Calculated properties

Within optB88-vdW, Rb2PtF4Cl2 (space group I4/mmm, #139) is found to have an average volume per atom of 20.2 Å³/atom. Within rev-vdW-DF2, ZrReS2Te2 (space group P3m1, #156) is found to have an average volume per atom of 24.1 Å³/atom. Ta5Nb4 (space group Fmmm, #69) was studied in GGA-PBEsol, where its average volume per atom equals 17.6 Å³/atom. Ca3Mg2Ni7 (space group R-3m) was studied in r2SCAN meta-GGA, where its average volume per atom equals 15.7 Å³/atom. Within SevenNet-0 (machine-learned potential), TiCo2NiSi4 (space group Pm, #6) is found to have an average volume per atom of 12.9 Å³/atom. Within r2SCAN+rVV10, CsRbSe3 (space group Cmc21, #36) is found to have an average volume per atom of 35.0 Å³/atom. SrMg2N2 (space group P-3m1, #164) was studied in GGA-PBEsol, where its average volume per atom equals 14.3 Å³/atom. Within BEEF-vdW, Ge3S2Se4 (space group P-3m1, #164) is found to have an average volume per atom of 24.4 Å³/atom. Within GGA-PBEsol, Li3BrICl (space group Cc, #9) is found to have an average volume per atom of 25.1 Å³/atom. Within GGA-PBEsol, In4PAsSb2 (space group Amm2, #38) is found to have an average volume per atom of 30.6 Å³/atom. Ti3CrCN (space group Amm2) (spins parallel) was studied in r2SCAN meta-GGA (remark: doubtful), where its average volume per atom equals 12.0 Å³/atom. U2RuGa8 (space group P4/mmm, #123) (ε_[001] = +2.4%, uniaxial) was studied in GGA-PBEsol (remark: not the ground state), where its average volume per atom equals 18.0 Å³/atom. In the lab, unstrained U2RuGa8 (P4/mmm) shows a volume of 18.53 Å³/atom (diffraction). Pt2GeSi (space group P21/m, #11) was studied in r2SCAN meta-GGA, where its average volume per atom equals 15.8 Å³/atom. NaCl-type RbI was studied in rVV10, where its average volume per atom equals 48.8 Å³/atom. Experiment gives it a volume of 49.21 Å³/atom (diffraction). MnZrBr6 (space group P-31c, #163) was studied in r2SCAN+U+rVV10, where its average volume per atom equals 30.0 Å³/atom. full-Heusler TiRu2Sn was studied in PET-MAD-S 1.6 (machine-learned potential), where its average volume per atom equals 15.3 Å³/atom. Zr4Ge3Si (space group Pm) was studied in r2SCAN meta-GGA, where its average volume per atom equals 18.5 Å³/atom. Na4GaBr5 (space group C2/m, #12) was studied in r2SCAN+rVV10, where its average volume per atom equals 26.6 Å³/atom. Within HSE06 hybrid DFT, CMo2 (space group P-3m1, #164) (-0.75% (10-10) biaxial strain) is found to have an average volume per atom of 12.1 Å³/atom. Within r2SCAN meta-GGA, Ti2GeC MAX phase (space group P63/mmc) is found to have an average volume per atom of 13.3 Å³/atom. Within HSE06 hybrid DFT, Cs2RbK3TeS2Se3 (space group P1, #1) is found to have an average volume per atom of 39.9 Å³/atom. Within GGA-PBEsol, MgCdTe2 (space group R3m) is found to have an average volume per atom of 33.8 Å³/atom. In2ScAg3 (space group P4/mmm, #123) was studied in r2SCAN meta-GGA, where its average volume per atom equals 20.3 Å³/atom. Within r2SCAN meta-GGA, Ba6Ni5O15 (space group R32, #155) is found to have an average volume per atom of 13.9 Å³/atom. Within PBE0, Bi2Mo3O12 (space group P21/c, #14) is found to have an average volume per atom of 14.5 Å³/atom. In the lab, Bi2Mo3O12 (P21/c) shows a volume of 14.13 Å³/atom (296 K, diffraction). Within r2SCAN+rVV10, Mg2Sn2SbP3 (space group C2, #5) is found to have an average volume per atom of 26.9 Å³/atom. Within r2SCAN+rVV10, Ba3Te2Se (space group Immm, #71) is found to have an average volume per atom of 40.8 Å³/atom. wolframite-type MgWO4 (space group P2/c) was studied in r2SCAN meta-GGA, where its average volume per atom equals 10.9 Å³/atom. When MgWO4 (P2/c) is measured, the volume is 10.98 Å³/atom (diffraction). NbMoB (space group P21/m) was studied in PET-MAD-S 1.6 (machine-learned potential), where its average volume per atom equals 12.8 Å³/atom. Within HSE06 hybrid DFT, Zn5S2Se2Te (space group R3m, #160) is found to have an average volume per atom of 23.0 Å³/atom. Within r2SCAN meta-GGA, Li4PbRhO6 (space group C2) is found to have an average volume per atom of 10.1 Å³/atom. Within r2SCAN+rVV10, Ag3NbS4 (space group P-43n, #218) is found to have an average volume per atom of 21.7 Å³/atom.